MgIn3Ga [P-1] by r2SCAN meta-GGA → formation energy from the elements 0.0 eV atom⁻¹
MgHg2CdSe4 [I-42m] by HSE06 hybrid DFT → formation energy from the elements -0.7 eV atom⁻¹
Al5Ge [Cmmm] by r2SCAN meta-GGA → formation energy from the elements 0.1 eV atom⁻¹
Au4AgPt2 [P1] by r2SCAN meta-GGA → formation energy from the elements 0.0 eV atom⁻¹
PdRh4Hf5 [P4/mmm] by r2SCAN meta-GGA → formation energy from the elements -0.8 eV atom⁻¹
GeHfO4 [P21/c] by r2SCAN meta-GGA → formation energy from the elements -2.7 eV atom⁻¹
Y2Sr2O5 [P21/m] by r2SCAN meta-GGA → formation energy from the elements -3.4 eV atom⁻¹
indium monoselenide [I4/mmm] by r2SCAN meta-GGA → formation energy from the elements -0.6 eV atom⁻¹; vs experiment: InSe (R3m): formation enthalpy = -118 kJ/mol, or -0.611 eV per atom (at 298 K)